Within r²SCAN and r²SCAN+rVV10, PbSnTe2 [R-3m] is found to have a clamped-ion dielectric permittivity ε(∞) of 33.4, a refractive index of 5.78, a linear birefringence of 0.011, a reflectance R (hν < E_g) of 0.497, an electronic polarizability α_e of 28.8 Å³ per formula unit and a highest infrared-active longitudinal optical mode frequency of 126 1/cm. Experimentally, Pb0.50Sn0.50Te (alloy, Fm-3m) has an electronic permittivity of 39.3 (4.5e+20 carriers per cm³, 300 K, p-type, infrared reflectivity). the AlAsP (93.75% P)/GaP heterojunction on a (110) GaP substrate was studied in HSE06 + SOC, where its conduction band offset E_c(GaP) − E_c(AlAs0.0625P0.9375) equals 0.611 eV, its valence band offset E_v(AlAs0.0625P0.9375) − E_v(GaP) equals -0.511 eV, its theoretical E_g(AlAs0.0625P0.9375) equals 2.119 eV and its theoretical E_g(GaP) equals 2.218 eV. Within r²SCAN, Li4CdAl3 [P-4m2] is found to have an unscreened Drude ħω_p of 5.18 eV, a lowest of the three principal unscreened plasma energies of 4.96 eV, a lowest plasmon frequency of 1.37 eV, an optical transparency window width ΔE above the plasmon of 0.00 eV, a total solar absorptance of an opaque surface of 43 % and a luminous transmittance of a 10 nm thick film of 16 %. Within r²SCAN, a dilute Ba solute in Sc4GeS2 [Cmcm] (remark: it replaces Sc) is found to have an enthalpy of solution at saturation of 2.10 eV and a solute relaxation volume of 25.2 Å³ per solute atom. FrPb(CO3)F [P-6m2] was studied in r²SCAN shifted to the HSE06 gap, where its ordinary-ray index of refraction at a wavelength of 589 nm equals 1.87 and its refractive index n_c at 589 nm equals 1.74. bismuth tantalate [C2/c] was studied in r²SCAN shifted to the HSE06 gap, where its direct absorption onset at α = 1 μm⁻¹ equals 3.88 eV, its theoretical absorption edge offset above E_g equals 0.28 eV, its direct absorption onset at α = 10 μm⁻¹ equals 4.71 eV, its α_dir(589 nm) equals 0.00 per μm and its ideal solar cell efficiency η (thickness L = 0.5 μm, direct absorption) equals 0.1 %. Within r²SCAN, URe2 [Cmcm] is found to have an unscreened Drude ħω_p of 3.12 eV, a lowest of the three principal unscreened plasma energies of 2.78 eV, a lowest plasmon frequency of 17.46 eV, a −ε_1/ε_2 at 633 nm of 0.07, a total solar absorptance of an opaque surface of 33 % and a luminous transmittance of a 10 nm thick film of 11 %. Within r²SCAN+rVV10, Y8AuAs3Te4 [R-3m] is found to have a 4d orbital population per Y atom (occupied states) of 2.1, a 5d orbital population per Au atom (occupied states) of 9.5, an E_F-referenced center of mass of the occupied Au 5d partial DOS of -5.26 eV, a 4s orbital population per As atom (occupied states) of 1.5, an E_F-referenced center of mass of the occupied As 4s partial DOS of -11.25 eV and a 4p orbital population per As atom (occupied states) of 4.0. HfZr4C4 [P-1] was studied in r²SCAN, where its E_form equals -0.97 eV atom⁻¹. CaCo2F6 [P-31m] (at 300 K) was studied in r²SCAN+U, where its a-axis phonon thermal conductivity κ_ph equals 6.7 W/m·K, its phonon thermal conductivity along b equals 6.7 W/m·K and its κ_ph ∥ c equals 4.8 W/m·K. The 99Ru Mössbauer spectrum of Mg8RuIn2 [Immm] was studied in r²SCAN, where its δ(Ru) relative to metallic Ru equals -0.43 mm/s, its ruthenium nuclear quadrupole coupling e²Qq equals -0.37 mm/s, its electric field gradient V_zz at Ru equals -4.71 ×10²¹ V/m² and its η_Q(Ru) equals 0.26. Within r²SCAN+rVV10, MnFeSe2I [P2_1/m] is found to have a V/N of 24.9 Å3/atom. C22H32N2O5 [P1] was studied in r²SCAN+rVV10, where its 2p orbital population per C atom (occupied states) equals 2.8, its centroid of the occupied C 2p PDOS (E_VBM = 0) equals -4.29 eV, its 1s orbital population per H atom (occupied states) equals 0.7, its centroid of the occupied H 1s PDOS (E_VBM = 0) equals -4.88 eV, its 2p orbital population per O atom (occupied states) equals 4.5 and its centroid of the occupied O 2p PDOS (E_VBM = 0) equals -3.22 eV. Ga8As7Sb [I-42m] was studied in PBEsol+D3(BJ) (remark: doubtful: it includes the strain energy of another functional's geometry), where its E_form equals -0.23 eV atom⁻¹. delafossite cuprous aluminate [R-3m] (+3% uniaxial strain along [1-100], other dimensions held) was studied in HSE06, where its average nearest-neighbor distance equals 1.881 Å, its shortest bond length from O to its first coordination sphere equals 1.871 Å and its distance from oxygen to the furthest atom in its first coordination sphere equals 1.950 Å. Within r²SCAN, KSmPdO3 [C2/m] is found to have an average on-site force constant of K of 47 N/m, an average on-site force constant of Sm of 199 N/m, an average on-site force constant of Pd of 343 N/m and an average on-site force constant of O of 165 N/m. The H interstitial in cubic diamond (carbon) was studied in HSE06 (remark: shallow levels aren't counted), where its highest stable charge state equals 1 e and its lowest stable q equals -1 e. SrLaIr [P2_1/m] was studied in r²SCAN, where its La quadrupolar coupling magnitude equals 18.3 MHz and its frequency of the uppermost La NQR line equals 3.91 MHz. Within r²SCAN+rVV10 with HSE06 band edges, Fd-3m MgRh2O4(110) on a F-43m AlSb(110) substrate is found to have a valence band offset E_v(MgRh2O4) − E_v(AlSb) of -1.55 eV and a conduction band offset E_c(MgRh2O4) − E_c(AlSb) of 0.00881 eV. Within r²SCAN with HSE06's shift, amorphous PTe4Se5 (remark: a learned potential made the glass) is found to have a real part of the refractive index at 1550 nm of 3.941. cesium hexafluorobromate [R-3] was studied in r²SCAN, where its E_form equals -1.59 eV atom⁻¹. Y3GaO6 [Cmc2_1] (at 12 GPa) was studied in r²SCAN+D3(BJ)+SOC, where its theoretical band gap equals 4.67 eV. In experiments on Y3GaO6 (Cmc21) at ambient pressure, the band gap is 5.49 eV (powder, UV-visible absorption). Within r²SCAN, rock-salt strontium oxide [Fm-3m] (temperature: 300) is found to have a lattice thermal conductivity along the c axis at 300 K (BTE, r2SCAN) of 13.35 W/m·K. Experiment gives it a thermal conductivity of 0.12 W/(cm K) (rocksalt, 298 K). Within r²SCAN, PrPt [Pnma] is found to have an E_form of -1.23 eV atom⁻¹. When PrPt (Cmcm) is measured, the formation enthalpy is -206.9 kJ/mol (298 K, high temperature calorimetry). Within r²SCAN, the (101) surface of Cu4TiTe4 [I-42m] (ending in half a plane of Cu over Te) is found to have a theoretical surface band gap of 1.08 eV. Within r²SCAN+rVV10, C28H18N4O4S4 [P-1] is found to have a V/N of 10.7 Å3/atom. SbB3P2As2 [P3m1] was studied in GFN1-xTB (tight binding), where its lowest optical phonon frequency at Γ (imaginary shown as negative) equals 48.92 1/cm. Substitutional Sb on the Te site in yttrium(III) telluride [R-3m] (site 3a at 0 0 0, in the growth that favours it most) was studied in r²SCAN+rVV10 with HSE06 band edges, where its midgap formation energy equals 0.75 eV. LaNpO4 [R-3m] was studied in r²SCAN+U, where its theoretical band gap equals 1.04 eV. Within r²SCAN, Fe2NiB2 [P2/m] is found to have a density of states within about 0.4 eV of the Fermi energy of 0.680 states/eV per atom, a spin polarization near the Fermi level of -42.41 % and a maximum local spin moment of 2.385 Bohr magnetons. SrCrRhP2 [I-4m2] was studied in r²SCAN, where its resistivity × MFP, worst axis equals 40.1 ×10⁻¹⁶ Ω m². Within PBEsol+D3(BJ), K3AgAu2Cl6 [C2/m] (remark: doubtful: it includes the strain energy of another functional's geometry) is found to have an enthalpy of mixing ΔH_mix from the C2/m end members KAuCl2 and KAgCl2 of -0.932 meV per atom.